Compound; Symmetry; System; experimental value; Theory; Result
o-LiMnO₂; -; -; -; harmonic phonons (r2SCAN+U, with PBEsol+U's Born charges); "ratio of the lowest phonon gap's upper edge to its lower (1 if there is no gap) by r2SCAN+U 1; zero-point energy by r2SCAN+U 67.6 meV per atom; vibrational entropy at 298 K by r2SCAN+U 68.8 J/(mol K); harmonic heat capacity at 298 K by r2SCAN+U 76.4 J/(mol K)"
Li₂CuCoO₄; P2/m, #10; -; -; harmonic phonons (r2SCAN+U, with PBEsol+U's Born charges); "ratio of the lowest phonon gap's upper edge to its lower (1 if there is no gap) by r2SCAN+U 1; zero-point energy by r2SCAN+U 73.6 meV per atom; vibrational entropy at 298 K by r2SCAN+U 114.4 J/(mol K); harmonic heat capacity at 298 K by r2SCAN+U 147.2 J/(mol K)"
cochromite (CoCr₂O₄); -; -; standard entropy = 126.8 J/(mol K) (spinel, 298 K), heat capacity = 130.1 J/(mol K) (powder, 298.15 K, DSC); harmonic phonons (r2SCAN+U, with PBEsol+U's Born charges); "ratio of the lowest phonon gap's upper edge to its lower (1 if there is no gap) by r2SCAN+U 1.02; zero-point energy by r2SCAN+U 75.6 meV per atom; vibrational entropy at 298 K by r2SCAN+U 103.6 J/(mol K); harmonic heat capacity at 298 K by r2SCAN+U 126.0 J/(mol K)"
CeMgF₆; P2₁/c, #14; -; -; r2SCAN+U, harmonic; "ratio of the lowest phonon gap's upper edge to its lower (1 if there is no gap) by r2SCAN+U 1.41; zero-point energy by r2SCAN+U 47.1 meV per atom; vibrational entropy at 298 K by r2SCAN+U 220.8 J/(mol K)"
Mn₂Ge₃O₈; R3̄m, #166; element: Ge; -; harmonic phonons (r2SCAN+U+rVV10, with PBEsol+U's Born charges); "ratio of the lowest phonon gap's upper edge to its lower (1 if there is no gap) by r2SCAN+U 1.01; zero-point energy by r2SCAN+U 74.6 meV per atom; vibrational entropy at 298 K by r2SCAN+U 205 J/(mol K); harmonic heat capacity at 298 K by r2SCAN+U 235 J/(mol K); mean frequency of Ge's vibrations by r2SCAN+U 284 cm⁻¹; mean force constant of Ge by r2SCAN+U 439 N/m"
CaCoO₂; Fd3̄m, #227; -; -; harmonic phonons (r2SCAN+U, with PBE+U's Born charges); "ratio of the lowest phonon gap's upper edge to its lower (1 if there is no gap) by r2SCAN+U 1; zero-point energy by r2SCAN+U 55.6 meV per atom; vibrational entropy at 298 K by r2SCAN+U 82.0 J/(mol K); harmonic heat capacity at 298 K by r2SCAN+U 82.8 J/(mol K)"
Li2NiF4; Imma; -; -; harmonic phonons (r2SCAN+U, with PBE+U's Born charges); "ratio of the lowest phonon gap's upper edge to its lower (1 if there is no gap) by r2SCAN+U 1; zero-point energy by r2SCAN+U 58.2 meV per atom; vibrational entropy at 298 K by r2SCAN+U 137.2 J/(mol K); harmonic heat capacity at 298 K by r2SCAN+U 142.8 J/(mol K)"
Li₄WO₅; I4, #79; -; -; r2SCAN+U, harmonic; "ratio of the lowest phonon gap's upper edge to its lower (1 if there is no gap) by r2SCAN+U 1.1; zero-point energy by r2SCAN+U 73.1 meV per atom; vibrational entropy at 298 K by r2SCAN+U 162 J/(mol K)"
Li₃MoF₆; R3, #146; -; -; harmonic phonons (r2SCAN+U, with PBEsol+U's Born charges); "ratio of the lowest phonon gap's upper edge to its lower (1 if there is no gap) by r2SCAN+U 1; zero-point energy by r2SCAN+U 55.9 meV per atom; vibrational entropy at 298 K by r2SCAN+U 214 J/(mol K); harmonic heat capacity at 298 K by r2SCAN+U 206 J/(mol K)"
LiCrF₄; Cmmm, #65; -; -; harmonic phonons (r2SCAN+U, with PBE+U's Born charges); "ratio of the lowest phonon gap's upper edge to its lower (1 if there is no gap) by r2SCAN+U 1; zero-point energy by r2SCAN+U 61.5 meV per atom; vibrational entropy at 298 K by r2SCAN+U 116.4 J/(mol K); harmonic heat capacity at 298 K by r2SCAN+U 118.8 J/(mol K)"
normal spinel ZnFe₂O₄; -; -; standard entropy = 152 J/(mol K) (cubic), heat capacity = 138 J/(mol K) (powder, 298.15 K, adiabatic calorimetry); harmonic phonons (r2SCAN+U, with PBEsol+U's Born charges); "ratio of the lowest phonon gap's upper edge to its lower (1 if there is no gap) by r2SCAN+U 1; zero-point energy by r2SCAN+U 65.1 meV per atom; vibrational entropy at 298 K by r2SCAN+U 127.4 J/(mol K); harmonic heat capacity at 298 K by r2SCAN+U 135.8 J/(mol K)"
FeHF₄; Imma, #74; -; -; harmonic phonons (r2SCAN+U, with PBEsol+U's Born charges); "ratio of the lowest phonon gap's upper edge to its lower (1 if there is no gap) by r2SCAN+U 5.38; zero-point energy by r2SCAN+U 90.5 meV per atom; vibrational entropy at 298 K by r2SCAN+U 127.2 J/(mol K); harmonic heat capacity at 298 K by r2SCAN+U 117.6 J/(mol K)"
Li₂NiO₃; C2/m, #12; -; -; r2SCAN+U, harmonic; "ratio of the lowest phonon gap's upper edge to its lower (1 if there is no gap) by r2SCAN+U 1; zero-point energy by r2SCAN+U 79.9 meV per atom; vibrational entropy at 298 K by r2SCAN+U 76.8 J/(mol K)"
layered LiFeO2; R-3m; -; "LiFeO2 (alloy, Fm-3m): heat capacity = 82.88 J/(mol K) (298.15 K, National Bureau of Standards selected value); LiFeO2 (phase not stated): standard entropy = 75.3 J/(mol K) (298 K)"; harmonic phonons (r2SCAN+U, with PBE+U's Born charges); "ratio of the lowest phonon gap's upper edge to its lower (1 if there is no gap) by r2SCAN+U 1; zero-point energy by r2SCAN+U 65.9 meV per atom; vibrational entropy at 298 K by r2SCAN+U 66.8 J/(mol K); harmonic heat capacity at 298 K by r2SCAN+U 77.6 J/(mol K)"